Reported measurements

- Ga4SnS7 (Pc, Z = 2, 293 K, diffraction): conventional cell volume (experimental) 549.9 Å³, or 22.91 Å³ per atom
- NiBi3 (orthorhombic CaLiSi2-type, Pnma, Z = 4, Pnma setting, powder X-ray diffraction): conventional cell volume (experimental) 418.2 Å³, or 26.14 Å³ per atom
- Cs2K2B10O17 (C2/c, 124 atoms per cell, diffraction): conventional cell volume (experimental) 1639 Å³, or 13.21 Å³ per atom
- GdInCu4 (F-43m, Z = 4, 295 K, powder X-ray diffraction): conventional cell volume (experimental) 378.4 Å³, or 15.77 Å³ per atom
- PuOI (PbFCl type, P4/nmm, Z = 2): conventional cell volume (experimental) 149.8 Å³, or 24.97 Å³ per atom
- NaCaMn2P3H2O12 (C2/c, 84 atoms per cell, diffraction): conventional cell volume (experimental) 946.1 Å³, or 11.26 Å³ per atom
- Sr3Ru2O7 (I4/mmm, 24 atoms per cell, diffraction): conventional cell volume (experimental) 311 Å³, or 12.96 Å³ per atom
- C5H8O4 (C2/c, Z = 4, 298 K, diffraction): conventional cell volume (experimental) 620.7 Å³, or 9.13 Å³ per atom
- BiOCl (bismoclite, P4/nmm, Z = 2, X-ray diffraction): conventional cell volume (experimental) 112.2 Å³, or 18.71 Å³ per atom
- MoPbO4 (I41/a, 24 atoms per cell, diffraction): conventional cell volume (experimental) 357.1 Å³, or 14.88 Å³ per atom
- Ba10(AsO4)6F2 (apatite, P63/m, Z = 1): conventional cell volume (experimental) 734.8 Å³, or 17.50 Å³ per atom
- Ti3Ir (Cr3Si type (A15), Pm-3n, Z = 2): conventional cell volume (experimental) 125.5 Å³, or 15.69 Å³ per atom
- NaH3C3SNO3F3 (Pnma, Z = 4, 173 K, diffraction): conventional cell volume (experimental) 757.7 Å³, or 12.63 Å³ per atom
- LaF3 (P-3c1, 24 atoms per cell, diffraction): conventional cell volume (experimental) 331.1 Å³, or 13.80 Å³ per atom
- Sr3GaP3 (Cmce, Z = 8, 200 K, diffraction): conventional cell volume (experimental) 1488 Å³, or 26.57 Å³ per atom
- Na2Sn2C3O6F3 (P-1, Z = 2, 293 K, diffraction): conventional cell volume (experimental) 446.4 Å³, or 13.95 Å³ per atom